Calculated properties

Formula; Space group; Case; Method; Result; expt.
BiZnO3; P-1, triclinic; -; DFT-r2SCAN; "elastic constant (C44) 69.4 GPa; elastic constant (C55) 52.1 GPa; elastic constant (C66) 50.4 GPa; elastic constant (C14) -8.8 GPa; elastic constant (C15) 2.1 GPa; elastic constant (C16) 28.6 GPa"; -
Ca3MgIn2; Cmmm, orthorhombic; -; DFT-r2SCAN; "colour CIELAB (L*) 81; colour CIELAB (a*) -2; colour CIELAB (b*) -1; colour CIELAB (C*) 2"; -
K2AgPaSe4; P2/m, monoclinic; -; r2SCAN+rVV10 shifted to the HSE06 gap; "calculated onset above band gap 0.15 eV; onset of direct absorption at 10 per μm 2.03 eV; direct absorption at 589 nm 13 per μm; efficiency of an ideal solar cell 0.5 μm thick by direct absorption 25.9 %"; -
LuPb3; Pm-3m, cubic; -; DFT-r2SCAN; "permittivity at 633 nm (ε1) -18; permittivity at 633 nm (ε2) 22"; -
1L-ZnPS3/1L-In2Se3-oct; -; -; r2SCAN+rVV10; "binding energy 12.82 meV/Å²; spacing 3.504 Å; interface dipole -0.079 eV"; -
RbClO3; R3m, rhombohedral; -; DFT-r2SCAN; "mean Bader charge (Rb) 0.90 e; mean Bader charge (Cl) 2.15 e; mean Bader charge (O) -1.02 e"; -
FeZn2; Cmcm; -; DFT-r2SCAN; "plasma frequency 6.11 eV; rms Fermi velocity 7.85 ×10⁵ m/s; resistivity times mean free path 12.3 ×10⁻¹⁶ Ω m²; lowest plasma frequency 5.41 eV; highest plasma frequency 6.50 eV; resistivity times mean free path along best axis 10.4 ×10⁻¹⁶ Ω m²"; -
CaCu2Si; P63/mmc, hexagonal; -; r2SCAN+SOC; volume 17.7 Å³ per atom; -
mackinawite (FeS); P4/nmm, tetragonal; -; r2SCAN+rVV10; "energy above hull 0.0 meV/atom; cohesive energy 4.53 eV/atom; density 3.97 g/cm³"; "density 4.3 g/cm³ (mackinawite, natural mineral, minor Ni, calculated from X-ray cell); FeS (phase not stated): cohesive energy 792 kJ/mol (heats of formation)"
BiCuF6; Fm-3m, cubic; -; DFT-HSE06; "calculated least direct gap 1.71 eV; calculated band gap with spin-orbit coupling 1.63 eV"; -
AsS2; P21; Ir substituting for As (site 3 of 4), 1 in 8; rVV10; substitution energy 0.55 eV; -
CuAgAl; P21/m, monoclinic; -; DFT-r2SCAN; "field gradient Vzz (Cu) 1.45 ×10²¹ V/m²; field gradient's asymmetry (Cu) 0.98; quadrupole coupling size (Cu) 7.73 MHz; highest NQR line (Cu) 4.44 MHz; field gradient Vzz (Ag) -3.29 ×10²¹ V/m²; field gradient's asymmetry (Ag) 0.07"; -
Ba2RhPt3In4; P-4m2, tetragonal; -; DFT-r2SCAN; "mean Bader basin volume (Ba) 25.9 Å³; mean Bader basin volume (Rh) 23.1 Å³; mean Bader basin volume (Pt) 28.5 Å³; mean Bader basin volume (In) 20.4 Å³"; -
Cs3BiV2O8; P-3m1, trigonal; -; DFT-r2SCAN; volume 19.6 Å³ per atom; -
Y2Sc2Si2O; I4/mmm, tetragonal; -; DFT-r2SCAN; "interband ε2 (3 eV) 9.0; interband ε2 (5 eV) 7.0"; -
Cs2PdC2; P-3m1, trigonal; -; DFT-HSE06; volume 29.9 Å³ per atom; volume 29.02 Å³/atom (diffraction)